When In2(CN2)3 (C2/m) is calculated with HSE06, the calculated E_gap is 3.51 eV.
When a sheet of ZrPI (P3m1) (2 layers) is calculated with PET-OMat-S+D3(BJ) (machine-learned potential), the cleavage energy is 0.50 J/m².
When a sheet of In4TeSeS2 (Pm) (1 layer) is calculated with r2SCAN+D3(BJ), the cleavage energy is 0.23 J/m².
When Ge2SiO6 (P-31m) is calculated with r²SCAN, the heat of formation is -1.97 eV per atom.
We ran GFN1-xTB (tight binding) on osbornite (titanium nitride) (uniaxial [110] strain of -3.6%) (remark: without LO-TO splitting) and found that its ω_max(Γ) is 318 cm^-1.
When Mg2Pt (P4/mmm) is calculated with r²SCAN, the heat of formation is -0.69 eV per atom. In experiments on Mg2Pt (I4/mcm), the formation enthalpy is -195.6 kJ/mol (powder, 298 K, solution calorimetry in tin).
When MgZrSe2 (P63/mmc) is calculated with r²SCAN, the crystallographic density Dx is 5.60 g/cc and the cohesive energy is 4.55 eV per atom.
When a neutral missing Ge atom (site 3 of 3) in Ge3Si3N8 (Pm) (supercell size: 28 atoms) is calculated with RPBE+D3, the M_tot per cell is 4.003 μB and the largest atomic spin magnetic moment is 0.674 μB.
When Li2Gd3Mg13Ru2 (Pmmm) is calculated with r²SCAN, the magnetic moment per atom is 0.36 μB per atom.
We ran r²SCAN on lithium scandium bromide (Li3ScBr6) (C2/m) and found that its crystallographic density Dx is 3.61 g/cc, its energy above the lowest-energy combination of other phases is 8 meV per atom and its cohesive energy is 3.50 eV per atom.
We ran HSE06 with spin-orbit coupling on Cu2ZnSiTe4 (Pmn21) and found that its calculated E_gap is 0.99 eV. Experiment gives Cu2ZnSiTe4 (stannite, I-42m) a band gap of 1.47 eV (300 K, direct).
We ran r²SCAN on CsRbSn2O3 (R-3m) (temperature: 300, carriers: holes, doping: 19) and found that its AMSET input high-frequency relative permittivity is 4.3, its total (electronic + ionic) dielectric constant passed to AMSET is 9.1, its effective POP energy is 28 meV and its longitudinal modulus CL as entered in AMSET is 54 GPa.